Simulation summary

r2SCAN gives LiAg3Ru2O6 (C2/m) (remark: without LO-TO splitting) a highest phonon wavenumber at q = 0 (without LO–TO splitting) of 631 cm⁻¹. r2SCAN predicts that K₃NaRe₂O₉ (P6₃/mmc) (remark: has imaginary modes; without LO-TO splitting) has a highest phonon wavenumber at q = 0 (without LO–TO splitting) of 940 cm⁻¹. r2SCAN+D3(BJ)-ATM predicts that Ag2ScF5 (Immm) (remark: without LO-TO splitting) has a highest phonon wavenumber at q = 0 (without LO–TO splitting) of 527 cm⁻¹. PET-OMAD-S (machine-learned potential) predicts that NaCdP (P6₃/mmc) (remark: without LO-TO splitting) has a highest phonon wavenumber at q = 0 (without LO–TO splitting) of 282 cm⁻¹. PET-OMAD-S+D3(BJ) (machine-learned potential) gives Bi₇SbSe₁₂ (Pm) (remark: without LO-TO splitting) a highest phonon wavenumber at q = 0 (without LO–TO splitting) of 193 cm⁻¹. rVV10 gives stannic sulfide (Fd-3m) (remark: without LO-TO splitting) a highest phonon wavenumber at q = 0 (without LO–TO splitting) of 297 cm⁻¹. Measurements on SnS2 (P-3m1) find a highest zone-centre phonon of 339 cm⁻¹ (single crystal, room-temperature far-infrared reflectivity). MACE-MPA-0 (machine-learned potential) gives CoPt₃Ni₂Ti₃ (Imm2) (remark: without LO-TO splitting) a highest phonon wavenumber at q = 0 (without LO–TO splitting) of 237 cm⁻¹. r2SCAN gives MnIrCoSi (F-43m) (at p = 12 GPa) (remark: without LO-TO splitting) a highest phonon wavenumber at q = 0 (without LO–TO splitting) of 317 cm⁻¹. PET-OMAD-S (machine-learned potential) gives CdZn₅Se₂Te₄ (P3m1) (remark: without LO-TO splitting) a highest phonon wavenumber at q = 0 (without LO–TO splitting) of 224 cm⁻¹. PET-MAD-S 1.6 (machine-learned potential) gives In₂Ga₂PSb₃ (Cm) (at p = 3 GPa) (remark: without LO-TO splitting) a highest phonon wavenumber at q = 0 (without LO–TO splitting) of 352 cm⁻¹. r2SCAN+rVV10 predicts that KSb (P2₁/c) (remark: without LO-TO splitting) has a highest phonon wavenumber at q = 0 (without LO–TO splitting) of 160 cm⁻¹. r2SCAN+rVV10 predicts that C₂H₅CdN₃O₅S (P-1) (remark: without LO-TO splitting) has a highest phonon wavenumber at q = 0 (without LO–TO splitting) of 3489 cm⁻¹. r2SCAN gives SrAu₂GeSn (Imm2) (remark: without LO-TO splitting) a highest phonon wavenumber at q = 0 (without LO–TO splitting) of 214 cm⁻¹. r2SCAN predicts that 6H-perovskite Ba₃CaRu₂O₉ (remark: has imaginary modes; without LO-TO splitting) has a highest phonon wavenumber at q = 0 (without LO–TO splitting) of 798 cm⁻¹. r2SCAN gives Al₂SnO₄ (Ama2) (remark: without LO-TO splitting) a highest phonon wavenumber at q = 0 (without LO–TO splitting) of 934 cm⁻¹. r2SCAN gives KMgBO₃ (P2₁3) (remark: without LO-TO splitting) a highest phonon wavenumber at q = 0 (without LO–TO splitting) of 1334 cm⁻¹. PBEsol gives Ga₅AlAs₄Bi₂ (P3m1) (remark: without LO-TO splitting) a highest phonon wavenumber at q = 0 (without LO–TO splitting) of 324 cm⁻¹. r2SCAN predicts that YPd2Sn (Fm-3m) (remark: without LO-TO splitting) has a highest phonon wavenumber at q = 0 (without LO–TO splitting) of 171 cm⁻¹. SevenNet-0+D3(BJ) (machine-learned potential) predicts that silicon(IV) oxide (C2) (remark: without LO-TO splitting) has a highest phonon wavenumber at q = 0 (without LO–TO splitting) of 1169 cm⁻¹. Experiment gives SiO2 (rutile (stishovite), P42/mnm) a highest zone-centre phonon of 967 cm⁻¹ (Raman scattering). r2SCAN predicts that CuPtPS2 (Cmc21) (remark: without LO-TO splitting) has a highest phonon wavenumber at q = 0 (without LO–TO splitting) of 481 cm⁻¹. r2SCAN predicts that CsBePO4 (Pnma) (remark: has imaginary modes; without LO-TO splitting) has a highest phonon wavenumber at q = 0 (without LO–TO splitting) of 1205 cm⁻¹. r2SCAN+U predicts that Zn2V3O8 (R-3m) (remark: has imaginary modes; without LO-TO splitting) has a highest phonon wavenumber at q = 0 (without LO–TO splitting) of 719 cm⁻¹. PET-OMat-S (machine-learned potential) gives InGa₂BP₄ (R3m) (+1% (0001) biaxial strain, out-of-plane dimension fixed) (remark: without LO-TO splitting) a highest phonon wavenumber at q = 0 (without LO–TO splitting) of 701 cm⁻¹. r2SCAN+D3(BJ) predicts that ZrVI₆ (P-31m) (remark: not the ground state; without LO-TO splitting) has a highest phonon wavenumber at q = 0 (without LO–TO splitting) of 214 cm⁻¹. PBEsol predicts that Mg₄IrPtSi₂ (P-6m2) (remark: without LO-TO splitting) has a highest phonon wavenumber at q = 0 (without LO–TO splitting) of 362 cm⁻¹. PBEsol gives Mg₆La₄CdAg (Fmm2) (remark: without LO-TO splitting) a highest phonon wavenumber at q = 0 (without LO–TO splitting) of 251 cm⁻¹. r2SCAN predicts that AgAlSSe (I2₁2₁2₁) (remark: without LO-TO splitting) has a highest phonon wavenumber at q = 0 (without LO–TO splitting) of 430 cm⁻¹. MACE-MPA-0 (machine-learned potential) gives SrPdAs2O6 (R3m) (remark: without LO-TO splitting) a highest phonon wavenumber at q = 0 (without LO–TO splitting) of 726 cm⁻¹. PBE0 gives BaCa₂SeO₆ (R-3) (under biaxial strain of -1% in the (0001) plane) (remark: without LO-TO splitting) a highest phonon wavenumber at q = 0 (without LO–TO splitting) of 730 cm⁻¹. HISS predicts that Mn₂SeTe (P3m1) (remark: not the ground state; without LO-TO splitting) has a highest phonon wavenumber at q = 0 (without LO–TO splitting) of 215 cm⁻¹. r2SCAN gives BaErCuS₃ (Cmcm) (remark: without LO-TO splitting) a highest phonon wavenumber at q = 0 (without LO–TO splitting) of 324 cm⁻¹. PET-MAD-S 1.6 (machine-learned potential) predicts that Li₂MgCdBiSb (Pmm2) (+3.6% shear, axes [001] and [100]) (remark: without LO-TO splitting) has a highest phonon wavenumber at q = 0 (without LO–TO splitting) of 312 cm⁻¹.